DFT results

crystal	space group	system	theory	remark	result	experimental value
CdMgS2	I-42d, No. 122	-	r2SCAN meta-GGA	signs depend on the cell's orientation	ionic part of the EO coefficient r63 -0.58 pm/V; ionic part of the EO coefficient r41 -0.38 pm/V	-
β-Ga2O3	C2/m, No. 12	Ti replacing Ga complexed with C replacing O	HSE06 hybrid DFT	C_O–Ti_Ga(+6) has rearranged away from the named sites; C_O–Ti_Ga(+6) may not be converged; the host may rearrange around C_O–Ti_Ga(+6); C_O(+5) may not be converged	association energy (positive means attraction) for C_O (q = +5) + Ti_Ga (q = +1) → (C_O-Ti_Ga) (q = +6) -1.39 eV	-
AlHf6P2	P-62m, No. 189	-	r2SCAN meta-GGA	-	absorptive part of the interband relative permittivity at 0.5 eV 41; absorptive part of the interband relative permittivity at 0.75 eV 33; absorptive part of the interband relative permittivity at 1 eV 25; absorptive part of the interband relative permittivity at 1.25 eV 27; absorptive part of the interband relative permittivity at 1.5 eV 34; absorptive part of the interband relative permittivity at 2 eV 28	-
(110) Mn3WSc2 surface	C2/m, No. 12	outermost layer half a plane of Mn, subsurface Sc	r2SCAN meta-GGA	-	mean surface energy γ 1.92 J m⁻²; directionally averaged mean tensile surface stress f 1.4 N/m	-
α-quartz SiO2	-	H interstitial complexed with the Si vacancy	HSE06 hybrid DFT	v_Si–H_i(-3) may not be converged	charge-state transition level (2-/3-) referenced to the VBM 4.53 eV; charge-state transition level (2-/3-) under the CBM 3.25 eV	-
Ti3Au	P4/mmm	-	r2SCAN meta-GGA	-	DOS near EF (about ±0.4 eV) 0.943 states/eV per atom	-
Ni2In3	Immm, No. 71	-	r2SCAN meta-GGA	-	calculated density 8.454 g/cc; ⟨dNN⟩ 2.545 Å; a 3.598 Å; b 3.600 Å; cell length c 14.01 Å; average distance from the In site to the atoms in its nearest-neighbour shell 3.011 Å	-
Pd6PtIn2	Fmmm	-	r2SCAN meta-GGA	-	absorptive part of the interband relative permittivity at 3 eV 9.3; absorptive part of the interband relative permittivity at 5 eV 5.9	-
AlFeV2	F-43m, No. 216	-	r2SCAN meta-GGA	-	compression modulus 139 GPa	-
PtV3N	Pm-3m, No. 221	-	revTPSS	-	atomic volume 11.9 A^3/atom	-
CBr4	I-42m	at 2 GPa	PET-OMAD-S+D3(BJ) (machine-learned potential)	-	atomic volume 23.5 A^3/atom	CBr4 (C2/c) at ambient pressure: volume 31.88 Å³/atom (diffraction)
orthorhombic RuB2	-	vanadium replacing Ru, substitution level 1/8	SevenNet-l3i5 (machine-learned potential)	-	substitutional energy 0.00 eV	-
ZnMg2SrGe	I4mm, No. 107	-	r2SCAN meta-GGA	-	average net Bader charge per Sr atom 1.36 e; average net Bader charge per Mg atom 1.37 e; average net Bader charge per Zn atom -1.74 e; average net Bader charge per Ge atom -2.36 e	-
InBi2Se4	R-3m, No. 166	-	r2SCAN+rVV10	-	Bi-6s N(EF) per eV per Bi atom 0.060; Bi-6p N(EF) per eV per Bi atom 0.54; In-5s N(EF) per eV per In atom 1.75; In-5p N(EF) per eV per In atom 0.020; Se-4p N(EF) per eV per Se atom 0.65	-
Cm2PoS2	P-3m1, No. 164	-	r2SCAN+rVV10	-	⟨q_Bader⟩(Cm) 1.77 e; average net Bader charge per Po atom -1.10 e; average net Bader charge per S atom -1.23 e	-
SnSbS2Cl	P21/m	-	r2SCAN+rVV10	-	hull distance 57 meV atom⁻¹; E_coh per atom 3.32 eV atom⁻¹; calculated density 4.16 g/cc; formation energy E_f calculated with spin–orbit coupling (SOC) -0.563 eV atom⁻¹	-
B6P5As	Cm, No. 8	shear strain of +1.12% between the [001] and [010] directions	DFT (PBEsol)	-	hole eff. mass (directional harmonic avg.) 0.273 m0; total energy per atom referenced to zero strain 0.762 meV atom⁻¹; shear stress 1.812 GPa	-
Sb4Se3S3	Pmc21	Ni on Sb's site, site 2b at 0.5 0.42 0.94	HSE06 hybrid DFT	-	charge-state transition level (1+/1-) referenced to the VBM 0.61 eV; charge-state transition level (1+/1-) under the CBM 0.89 eV; charge-state transition level (1-/2-) referenced to the VBM 0.80 eV; charge-state transition level (1-/2-) under the CBM 0.69 eV	-
benitoite-type BaTiSi3O9(0001) on top of cubic PbS(110)	-	-	r2SCAN+rVV10	-	shortest interatomic distance across the interface 2.08 Å; interface dipole 0.505 eV	-
Sn3MoAs6	P21, No. 4	-	r2SCAN+rVV10	-	formation energy with respect to competing phases 70 meV atom⁻¹; E_coh per atom 3.55 eV atom⁻¹; DOS(EF) 0.09 per eV per atom	-
CdMgSeS	R3m, No. 160	hole carriers	HSE06 with spin–orbit coupling	-	thermoelectric power at 300 K and a carrier density of 1e+18 cm⁻³ 475 uV/K; thermoelectric power at 300 K and a carrier density of 1e+19 cm⁻³ 282 uV/K; thermoelectric power at 300 K and a carrier density of 1e+20 cm⁻³ 118 uV/K; thermoelectric power at 300 K and a carrier density of 1e+21 cm⁻³ 44 uV/K	-
ZnKAs	P63/mmc, No. 194	temperature: 300	r2SCAN meta-GGA	-	lattice thermal conductivity along the c axis at 300 K (BTE, r2SCAN) 1.46 W/(m·K)	-
Cs2TlIrBr6	Fm-3m	-	HSE06 hybrid DFT	-	calculated electronic band gap 2.74 eV	-
C10H18CuN2O8	P21/c, No. 14	-	r2SCAN+rVV10	-	C 2p electron count per atom (filled states) 2.5; DOS-weighted average of E − E_VBM over occupied C 2p states -5.99 eV; O 2p electron count per atom (filled states) 4.8; DOS-weighted average of E − E_VBM over occupied O 2p states -4.62 eV	-